{"compound": "ordered HgSe0.5Te0.5", "space_group": "P3m1", "method": "PBEsol", "computed band gap [eV]": 0.00}
{"compound": "CdSrBaAs2", "space_group": "Cmc21", "system": "fixed BaSrMgAs2 cell", "method": "LC-ωPBE", "computed band gap [eV]": 5.47}
{"compound": "Pb2Nb2O15Se4", "space_group": "C2/c", "system": "structure from r2SCAN relaxation", "method": "HSE06", "computed band gap [eV]": 3.86, "experiment": "Pb2Nb2O15Se4 (monoclinic): band gap 3.15 eV"}
{"compound": "Cd2Pb4Te5Se", "space_group": "C2/m", "system": "(001) biaxial strain, ε_∥ = -3%, ε_⊥ = 0", "method": "PBEsol", "computed band gap [eV]": 0.00}
{"compound": "NaK2H2F", "space_group": "Cm", "method": "GW (G0W0@r2SCAN)", "computed band gap [eV]": 6.21}
{"compound": "PtSrAs2O5", "space_group": "C2/c", "method": "r2SCAN+rVV10", "computed band gap [eV]": 2.54}
{"compound": "NiRu5", "space_group": "P-6m2", "method": "HSEsol", "computed band gap [eV]": 0.00}
{"compound": "MgYAlSn2", "space_group": "P3m1", "method": "HSE06", "computed band gap [eV]": 0.00}
{"compound": "MgCdS2", "space_group": "P3m1", "method": "HSE06", "computed band gap [eV]": 2.87}
{"compound": "Na3PSe3S", "space_group": "R3m", "method": "PBEsol0", "computed band gap [eV]": 3.00}
{"compound": "BiTeCl", "space_group": "P63mc", "system": "lattice parameters and atomic positions from r2SCAN+rVV10", "method": "G0W0@r2SCAN", "computed band gap [eV]": 2.09, "experiment": "band gap 0.77 eV (an absorption edge that doping may raise slightly, at 5 K, by infrared transmission, on thin flakes)"}
{"compound": "Mg2NF", "space_group": "I41/amd", "system": "+2% biaxial strain in the (110) plane, other dimensions held", "method": "LDA", "computed band gap [eV]": 2.01}